BEEF-vdW gives CrV4 (R-3m) (uniaxially strained by -1% along [0001]) an average volume per atom of 13.0 A^3/atom.
r2SCAN meta-GGA predicts that WCaO4 (I41/amd) has an average volume per atom of 15.0 A^3/atom. Experimentally, WCaO4 (I41/a) has a volume of 13.04 Å³/atom (298 K, diffraction).
r2SCAN meta-GGA gives SnGe4C (P3m1) an average volume per atom of 21.1 A^3/atom.
r²SCAN+rVV10 predicts that Zn8Cd7EuTe8Se8 (R3m) has an average volume per atom of 28.9 A^3/atom.
r²SCAN+rVV10 predicts that W7NbSe16 (P-6m2) has an average volume per atom of 20.8 A^3/atom.
r2SCAN meta-GGA gives Ga4CuSr (Cmcm) an average volume per atom of 19.0 A^3/atom.
r2SCAN meta-GGA predicts that Ca4PBiBrCl (P2/m) has an average volume per atom of 29.4 A^3/atom.
PET-OMat-S (machine-learned potential) gives Si7C (Pm) (at 2.5 GPa) an average volume per atom of 17.1 A^3/atom.
DFT (PBEsol) predicts that PbGe8Si3 (P3m1) has an average volume per atom of 23.3 A^3/atom.
AM05 gives Ga3AgBa (I-4m2) an average volume per atom of 22.1 A^3/atom.
r2SCAN meta-GGA gives In3Ni12Cr (P4/mmm) an average volume per atom of 12.2 A^3/atom.
r2SCAN meta-GGA gives Zn3LaAs3 (Pnma) an average volume per atom of 21.4 A^3/atom. As measured, it has a volume of 21.41 Å³/atom (296 K, diffraction).
r²SCAN+SOC gives TiHf3CN3 (Immm) an average volume per atom of 11.3 A^3/atom.
HSE06 hybrid DFT gives Al2Ni4ZrSc (P-6m2) an average volume per atom of 14.4 A^3/atom.
r2SCAN meta-GGA gives La2Pd5Ga (I4mm) an average volume per atom of 20.6 A^3/atom.
SevenNet-0 (machine-learned potential) gives Co4Ir4NbTi3 (Imm2) an average volume per atom of 13.5 A^3/atom.
DFT-LDA predicts that SnPbSi (Imm2) has an average volume per atom of 29.1 A^3/atom.
r2SCAN meta-GGA gives Al3Ni2La5 (Cmcm) an average volume per atom of 25.7 A^3/atom.
r2SCAN meta-GGA gives Mn2Si3O8 (P-1) an average volume per atom of 13.2 A^3/atom.
DFT-LDA predicts that Au5La (P6/mmm) has an average volume per atom of 19.9 A^3/atom.
rVV10 predicts that GeSbTe3 (R3m) has an average volume per atom of 31.8 A^3/atom.
r²SCAN+rVV10 gives Sn2CaRb3Cl9 (P-3m1) an average volume per atom of 32.5 A^3/atom.
r2SCAN meta-GGA gives Bi3Mg5Ca (P2/m) an average volume per atom of 28.8 A^3/atom.
r²SCAN+rVV10 gives CdBaK2As2 (Pmc21) an average volume per atom of 30.1 A^3/atom.
r2SCAN meta-GGA predicts that Hf2Sc2N3 (C2/m) has an average volume per atom of 13.2 A^3/atom.
r2SCAN meta-GGA predicts that ScPtCu2 (Pmmn) has an average volume per atom of 14.6 A^3/atom.
r2SCAN meta-GGA gives AlAuLa (P-6m2) an average volume per atom of 24.1 A^3/atom.
r2SCAN meta-GGA predicts that Zr2PtAl2 (P4/mbm) has an average volume per atom of 18.3 A^3/atom.
SevenNet-l3i5 (machine-learned potential) gives SnGe2O6 (P-31m) an average volume per atom of 10.6 A^3/atom.
r2SCAN meta-GGA gives a random solid solution of Cu2Hg0.25Co0.75GeS4 (I-42m) an average volume per atom of 18.5 A^3/atom.
r²SCAN+U gives MnCrF5 (C2/c) an average volume per atom of 12.9 A^3/atom. Experiment gives MnCrF5 (C2/c) a volume of 12.86 Å³/atom (diffraction).
PBE0 predicts that Th3Si2 (P4/mbm) has an average volume per atom of 25.6 A^3/atom. Measurements on it find a volume of 25.50 Å³/atom (diffraction).